First-principles data

- PtRbCsH4 (space group I-4m2), +2% strain along the [100] axis, no transverse cell relaxation: HSE06 calculated band gap 3.5 eV
- CsHgBiF6 (space group P312): PBEsol volume 23 Å³ per atom
- ZrAgZn14 (space group Amm2): r2SCAN permittivity at 633 nm (ε1) -13, permittivity at 633 nm (ε2) 35
- ordered Ta0.5Nb0.5Ir3 (space group P-3m1), 2/2 superlattice: PBEsol formation energy -0.7 eV per atom
- NbRhAu (space group I4mm): vdW-DF-cx (remark: doubtful: it includes the strain energy of another functional's geometry) formation energy -0.3 eV per atom
- SrH2F4 (space group Fddd): PBEsol median energy of the optical transitions 15.87 eV
- CoK2O2 (space group P2_1/c), 300 K: r2SCAN+U lattice thermal conductivity within one 100 nm grain (a) 1.2 W/(m K), lattice thermal conductivity within one 100 nm grain (b) 1.3 W/(m K), lattice thermal conductivity within one 100 nm grain (c) 1.3 W/(m K)
- Bi6La3Sb2As (space group C2/m): PBEsol volume 29 Å³ per atom
- VScMgS4 (space group Imma): r2SCAN and PBEsol+U highest polar longitudinal frequency 410 cm-1
- Au7Sn (space group C2/m): r2SCAN elastic constant (C46) -0.4 GPa
- IrGeP (space group Pmn21): r2SCAN with spin–orbit coupling (remark: The undoped crystal's own electrons and holes change the coefficient by 10 μV/K or more up to 10¹⁸ per cm³ at 300 K, up to 10¹⁹ at 600 K and up to 10²⁰ at 900 K, and the second set's often at heavier doping and lower temperature too. Those values hang on the gap, and on giving electrons and holes the same relaxation time. r2SCAN usually makes a gap too narrow. HSE06 gives these bands a gap of 0.45 eV) undoped Seebeck coefficient with scattering by density of states (300 K) 261 μV/K, undoped Seebeck coefficient with scattering by density of states (600 K) 137 μV/K, undoped Seebeck coefficient with scattering by density of states (900 K) 76 μV/K
- Li3VO4·8H2O (space group P1): r2SCAN+rVV10 electron density of states mass 20 m_e, effective density of conduction states at 300 K 2.2e+21 per cm³, distance to the next conduction band 0.00 eV, hole mass 24 m_e, hole density of states mass 18 m_e, effective density of valence states at 300 K 1.9e+21 per cm³
- Cd2Mn3O8 (space group C2/m): HSE06 highest vibration at Γ, without the longitudinal shift, in HSE06 706 cm⁻¹, strength of the strongest infrared line in HSE06 2306 km/mol per formula unit, strength per volume of all the infrared lines in HSE06 82.94 km/mol per Å³, share of the strongest infrared line in the strength of all, in HSE06 19 %
- CoAl(110) on BN(110) (zinc blende structure): r2SCAN+rVV10 spacing 1.77 Å
- RhCoAcO6 (space group P312): r2SCAN+U electron density of states mass 4.7 m_e, effective density of conduction states at 300 K 2.6e+20 per cm³, distance to the next conduction band of its spin 0.41 eV, hole mass 2.6 m_e, hole density of states mass 4.7 m_e, effective density of valence states at 300 K 2.5e+20 per cm³
- SnPd2BaP (space group P4/nmm): r2SCAN electrons per atom (filled shells, Sn 5p) 2.8, band centre from the Fermi level (filled shells, Sn 5p) -2.96 eV, electrons per atom (filled shells, P 3p) 4.0, band centre from the Fermi level (filled shells, P 3p) -3.42 eV
- amorphous (In2O3)0.379(GeO2)0.29(SnO2)0.193(WO3)0.138: r2SCAN+rVV10 (remark: a learned potential made the glass) electronic dielectric constant 4.02, static dielectric constant 14.1
- Zr2SrBaO6 (space group Imm2): AFQMC on cohesion (with the RPA's size correction) cohesive energy by AFQMC 6.87 eV per atom, share of the cohesive energy that comes from correlation 32 %
- Ho3Sm2Si4 (space group P2_1/c): r2SCAN (remark: 4f moments left out; the magnetic order is undecided) net magnetic moment 0.1 μB per atom
- NaCl-type CdS, In(Cd), defect formation energy minimized over growth conditions: r2SCAN with HSE06 band edges (remark: Its formation energy is below zero at every Fermi level, so either the crystal takes up this defect in bulk, or a competing phase that would limit it isn't listed) formation energy with Fermi level in mid gap -0.82 eV
- alpha-As2Se3: r2SCAN+rVV10 electron mass in the lightest direction 0.54 mₑ, electron mass in the heaviest direction 1.67 mₑ, electrons' distance to the next band at their edge 0.44 eV, electrons' least distance to the next band, among the states near their edge 0.00 eV, distance from the electrons' edge to the other spin's 0.00 eV, hole mass in the lightest direction 0.35 mₑ [experimental value: As2Se3 (phase not stated): electron mass 0.36 m_e]
- RuAg2F6 (space group P4/mnc): r2SCAN energy above hull 32 meV/atom, cohesive energy 3.56 eV/atom, density 5.42 g/cm³
- NbTiSi (space group Fmmm): SOGGA formation energy -0.8 eV per atom
- ordered FeTe0.75Se0.25 (space group Imm2): r2SCAN+rVV10 mean Bader basin volume (Fe) 13.4 Å³, mean Bader basin volume (Te) 36.0 Å³, mean Bader basin volume (Se) 29.7 Å³
- L12 TaCo3 (space group Pm-3m): OFR2 volume 12 Å³ per atom [experimental value: volume 12.36 Å³/atom (diffraction)]
- BaSrMnTe3 (space group Pnma): r2SCAN+rVV10 shifted to the HSE06 gap refractive index at long wavelengths 2.53, electronic permittivity 6.41, refractive index at 589 nm 2.80, birefringence at long wavelengths 0.028, birefringence at 589 nm 0.042, onset of direct absorption at 1 per μm 2.44 eV
- ordered In0.2Al0.8Sb (space group Imm2), V(In): HSE06 (remark: further charges may be stable) transition level below conduction band (+1/-1) 1.19 eV, transition level below conduction band (-1/-2) 1.11 eV, transition level above valence band (-2/-3) 0.97 eV, transition level below conduction band (-2/-3) 0.63 eV
- Np2SrRb2O7 (space group I4/mmm): r2SCAN electron density of states mass 5.3 m_e, effective density of conduction states at 300 K 3e+20 per cm³, distance to the next conduction band of its spin 0.00 eV, hole mass 3.0 m_e, hole density of states mass 3.6 m_e, effective density of valence states at 300 K 1.7e+20 per cm³
- ordered In0.5Ga0.5Te (space group P3m1): rev-vdW-DF2 (remark: doubtful: the gap is so narrow that the bands may be crossed or inverted) calculated band gap 0.0 eV
- IrSrGe (space group P2_13): r2SCAN nearest neighbours (Ir–Ge) 2.38 Å, nearest neighbours (Sr–Ir) 3.11 Å
- Sn2ZrPbO6 (space group P4mm): PBEsol formation energy -2.0 eV per atom
- InAgSTe (space group Cc): MACE-MPA-0 (machine-learned potential) lowest optical phonon at the zone centre (negative if imaginary) 33.42 cm⁻¹